## hexagonal AlB₂ (P6/mmm, hexagonal)
PET-OMAD-S (machine-learned potential) results
C44: 26.81 GPa
Γ-point frequency of the computational cell's topmost phonon branch: 937.7 cm-1
Poisson's ratio (Hill): 0.262

## cubic CaPd (Pm3̄m, cubic), using the CaCd cell parameters
r²SCAN results
C44: 7.92 GPa
orientationally averaged unscreened plasma frequency: 4.412 eV
ρ_0λ averaged over transport directions: 19.50 10⁻¹⁶ Ω m²
Poisson's ratio (Hill): 0.215
longitudinal acoustic velocity (polycrystalline average): 2.621 km s⁻¹
shear sound speed (polycrystalline): 1.579 km s⁻¹

## tetragonal ZnInGaSe₄ (I4̄, tetragonal)
PET-OMAD-S (machine-learned potential) results
C44: 27.16 GPa
Γ-point frequency of the computational cell's topmost phonon branch: 243.1 cm-1
ΔH_mix relative to ZnIn₂Se₄ (I4̄) and ZnGa₂Se₄ (I4̄): 0.107 meV per atom
Poisson's ratio (Hill): 0.257
longitudinal acoustic velocity (polycrystalline average): 3.498 km s⁻¹
shear sound speed (polycrystalline): 2.000 km s⁻¹

## defect chalcopyrite CdGa2Te4 (I-4)
PET-OMAD-S (machine-learned potential) results
C44: 26.07 GPa
Poisson's ratio (Hill): 0.248
longitudinal acoustic velocity (polycrystalline average): 3.024 km s⁻¹
shear sound speed (polycrystalline): 1.751 km s⁻¹
θ_D from elastic constants: 183.6 K

## cubic HfNiGe (F4̄3m, cubic)
PBEsol results
C44: 93.89 GPa
Poisson's ratio (Hill): 0.261
longitudinal acoustic velocity (polycrystalline average): 5.140 km s⁻¹
shear sound speed (polycrystalline): 2.925 km s⁻¹
θ_D from elastic constants: 383.1 K

## tetragonal SnSiGe₂ (P4̄m2, tetragonal)
PET-OMAD-S (machine-learned potential) results
C44: 35.88 GPa
Poisson's ratio (Hill): 0.295
empirically estimated Vickers hardness: 4.289 GPa
longitudinal acoustic velocity (polycrystalline average): 4.455 km s⁻¹
shear sound speed (polycrystalline): 2.402 km s⁻¹
θ_D from elastic constants: 274.4 K

## lime (CaO), at 16 gigapascals
LDA results
C44: 80.22 GPa
Poisson's ratio (Hill): 0.270
longitudinal acoustic velocity (polycrystalline average): 9.307 km s⁻¹
shear sound speed (polycrystalline): 5.227 km s⁻¹
θ_D from elastic constants: 760.2 K
experiment: CaO (Fm-3m) at ambient pressure: C44 = 83 GPa; CaO (rock salt, Fm-3m) at ambient pressure: Poisson's ratio = 0.218 (298 K, Hill average of single-crystal constants, pulse ultrasonics), longitudinal speed of sound = 8.118 km/s (298 K, Hill average of single-crystal constants, ultrasonic pulse), transverse speed of sound = 4.739 km/s (273 K, Hill average of single-crystal constants, ultrasonic pulse), Debye temperature = 673 K (298 K, from elastic constants, Hill average, pulse ultrasonics)

## trigonal InAlP₂ (P3m1, trigonal)
PET-OMAD-S (machine-learned potential) results
C44: 28.78 GPa
Poisson's ratio (Hill): 0.298
empirically estimated Vickers hardness: 5.146 GPa
longitudinal acoustic velocity (polycrystalline average): 5.654 km s⁻¹
shear sound speed (polycrystalline): 3.033 km s⁻¹
θ_D from elastic constants: 355.4 K

## MoCoAgCu (F-43m)
PET-OMat-S (machine-learned potential) results
C44: 71.55 GPa
Poisson's ratio (Hill): 0.404

## LaYRu6B4 (P6/mmm)
PET-OMAD-S (machine-learned potential) results
C44: 96.77 GPa
Γ-point frequency of the computational cell's topmost phonon branch: 682.9 cm-1
ΔH_mix relative to YRu₃B₂ (P6/mmm) and LaRu₃B₂ (P6/mmm): 14.43 meV per atom
Poisson's ratio (Hill): 0.326
longitudinal acoustic velocity (polycrystalline average): 5.969 km s⁻¹
shear sound speed (polycrystalline): 3.033 km s⁻¹

## rhombohedral RbCl (R3̄m, rhombohedral)
PBEsol results
C44: 15.03 GPa
Γ-point frequency of the computational cell's topmost phonon branch: 125.1 cm-1
Poisson's ratio (Hill): 0.259
longitudinal acoustic velocity (polycrystalline average): 3.241 km s⁻¹
shear sound speed (polycrystalline): 1.849 km s⁻¹
θ_D from elastic constants: 198.3 K
experiment: RbCl (Fm-3m): transverse speed of sound = 1.65 km/s (298 K), Debye temperature = 165 K (calorimetric, limit T to 0 K); RbCl (NaCl structure, Fm-3m): longitudinal speed of sound = 3.093 km/s (polycrystal, derived from elastic constants and density, VRH average); RbCl (cubic, Fm-3m): Poisson's ratio = 0.29 (polycrystal, 293 K)

## TaTiW2 (P4/mmm)
MACE-MPA-0 (machine-learned potential) results
C44: 56.13 GPa
Poisson's ratio (Hill): 0.360
longitudinal acoustic velocity (polycrystalline average): 4.393 km s⁻¹
shear sound speed (polycrystalline): 2.055 km s⁻¹
θ_D from elastic constants: 270.1 K

## tetragonal CaCu₂Si₂ (I4/mmm, tetragonal)
PET-OMAD-S (machine-learned potential) results
C44: 71.28 GPa
Poisson's ratio (Hill): 0.239
longitudinal acoustic velocity (polycrystalline average): 6.120 km s⁻¹
shear sound speed (polycrystalline): 3.582 km s⁻¹
θ_D from elastic constants: 472.2 K

## gamma''-NbNi₃
PET-OMAD-S (machine-learned potential) results
C44: 122.5 GPa
Poisson's ratio (Hill): 0.298
longitudinal acoustic velocity (polycrystalline average): 6.047 km s⁻¹
shear sound speed (polycrystalline): 3.243 km s⁻¹
θ_D from elastic constants: 472.1 K

## Pb (Fm-3m)
PBEsol results
C44: 19.77 GPa
Poisson's ratio (Hill): 0.380
longitudinal acoustic velocity (polycrystalline average): 2.359 km s⁻¹
shear sound speed (polycrystalline): 1.040 km s⁻¹
θ_D from elastic constants: 112.4 K
experiment: C44 = 14.9 GPa (fcc, single crystal, 298 K), Poisson's ratio = 0.45 (approximate), longitudinal speed of sound = 2 km/s (298 K), transverse speed of sound = 0.69 km/s (298 K), Debye temperature = 88 K (approximate value)

## tetragonal In₂AlSbAs₂ (I4̄m2, tetragonal)
PET-OMAD-S (machine-learned potential) results
C44: 30.79 GPa
Poisson's ratio (Hill): 0.304
empirically estimated Vickers hardness: 3.498 GPa
longitudinal acoustic velocity (polycrystalline average): 3.988 km s⁻¹
shear sound speed (polycrystalline): 2.116 km s⁻¹
θ_D from elastic constants: 231.2 K

## Cd2STe (R3m)
PBEsol results
C44: 12.51 GPa
Poisson's ratio (Hill): 0.360
longitudinal acoustic velocity (polycrystalline average): 3.554 km s⁻¹
shear sound speed (polycrystalline): 1.661 km s⁻¹
θ_D from elastic constants: 180.7 K

## cubic TiAu₂Al (Fm3̄m, cubic)
PBEsol results
C44: 68.91 GPa
Poisson's ratio (Hill): 0.410

## trigonal Ti₄V₂CN (P3̄m1, trigonal)
SevenNet-0 (machine-learned potential) results
remark: doubtful: the cell is unstable against strain in DFT
C44: 27.91 GPa
Poisson's ratio (Hill): 0.362
longitudinal acoustic velocity (polycrystalline average): 6.610 km s⁻¹
shear sound speed (polycrystalline): 3.072 km s⁻¹
θ_D from elastic constants: 434.2 K

## Hg2SeTe (P-4m2)
PBEsol results
C44: 18.94 GPa
Poisson's ratio (Hill): 0.366
longitudinal acoustic velocity (polycrystalline average): 2.846 km s⁻¹
shear sound speed (polycrystalline): 1.308 km s⁻¹
θ_D from elastic constants: 138.5 K

## L21-TiNi₂Al
PBEsol results
C44: 105.2 GPa
Poisson's ratio (Hill): 0.324
longitudinal acoustic velocity (polycrystalline average): 6.533 km s⁻¹
shear sound speed (polycrystalline): 3.334 km s⁻¹
θ_D from elastic constants: 480.9 K
experiment: Debye temperature = 411 K (calorimetric, low-temperature specific heat)

## tetragonal ZrRuPtSi₂ (I4̄m2, tetragonal)
PET-OMat-S (machine-learned potential) results
C44: 69.17 GPa
Poisson's ratio (Hill): 0.302
longitudinal acoustic velocity (polycrystalline average): 5.679 km s⁻¹
shear sound speed (polycrystalline): 3.027 km s⁻¹
θ_D from elastic constants: 400.9 K

## rhombohedral K₂SrC₂O₆ (R3̄m, rhombohedral)
MACE-MPA-0 (machine-learned potential) results
C44: 13.31 GPa
Poisson's ratio (Hill): 0.287
longitudinal acoustic velocity (polycrystalline average): 4.890 km s⁻¹
shear sound speed (polycrystalline): 2.674 km s⁻¹
θ_D from elastic constants: 354.7 K

## tetragonal PdO (P42/mmc)
PBE results
C44: 27.77 GPa
Poisson's ratio (Hill): 0.396
longitudinal acoustic velocity (polycrystalline average): 5.095 km s⁻¹
shear sound speed (polycrystalline): 2.113 km s⁻¹
θ_D from elastic constants: 303.5 K

## rocksalt InSe
PBEsol results
C44: 13.11 GPa
Poisson's ratio (Hill): 0.383
longitudinal acoustic velocity (polycrystalline average): 3.486 km s⁻¹
shear sound speed (polycrystalline): 1.518 km s⁻¹
θ_D from elastic constants: 175.7 K
experiment: InSe (hexagonal): Debye temperature = 190 K

## tetragonal HfZr₂N₃ (I4/mmm, tetragonal)
PET-OMAD-S (machine-learned potential) results
C44: 107.1 GPa
Poisson's ratio (Hill): 0.262
longitudinal acoustic velocity (polycrystalline average): 6.822 km s⁻¹
shear sound speed (polycrystalline): 3.877 km s⁻¹
θ_D from elastic constants: 566.3 K

## cubic LiRhIn₂ (Fm3̄m, cubic)
rev-vdW-DF2 results
C44: 60.05 GPa
Poisson's ratio (Hill): 0.332
longitudinal acoustic velocity (polycrystalline average): 4.109 km s⁻¹
shear sound speed (polycrystalline): 2.059 km s⁻¹
θ_D from elastic constants: 265.5 K

## CsCl-type MgAu
optB88-vdW results
C44: 48.02 GPa
orientationally averaged unscreened plasma frequency: 8.780 eV
ρ_0λ averaged over transport directions: 8.793 10⁻¹⁶ Ω m²
Poisson's ratio (Hill): 0.339
longitudinal acoustic velocity (polycrystalline average): 3.516 km s⁻¹
shear sound speed (polycrystalline): 1.735 km s⁻¹

## scheelite-type BaMoO₄
PET-OMAD-S (machine-learned potential) results
C44: 26.42 GPa
Poisson's ratio (Hill): 0.323
longitudinal acoustic velocity (polycrystalline average): 4.281 km s⁻¹
shear sound speed (polycrystalline): 2.188 km s⁻¹
θ_D from elastic constants: 286.9 K
experiment: Debye temperature = 295 K (calorimetric, relaxation calorimetry at very low temperatures)

## cubic Mo₃Ni (Pm3̄m, cubic)
r²SCAN results
C44: 139.1 GPa
Poisson's ratio (Hill): 0.362
longitudinal acoustic velocity (polycrystalline average): 5.964 km s⁻¹
shear sound speed (polycrystalline): 2.775 km s⁻¹
θ_D from elastic constants: 383.4 K

## trigonal YGaN₂ (P3m1, trigonal)
PET-OMat-S (machine-learned potential) results
C44: 28.68 GPa
Poisson's ratio (Hill): 0.372
longitudinal acoustic velocity (polycrystalline average): 5.691 km s⁻¹
shear sound speed (polycrystalline): 2.567 km s⁻¹
θ_D from elastic constants: 348.2 K

## ZrVN2 (R-3m)
PET-OMAD-S (machine-learned potential) results
C44: 181.8 GPa
Poisson's ratio (Hill): 0.292
longitudinal acoustic velocity (polycrystalline average): 7.966 km s⁻¹
shear sound speed (polycrystalline): 4.321 km s⁻¹
θ_D from elastic constants: 664.6 K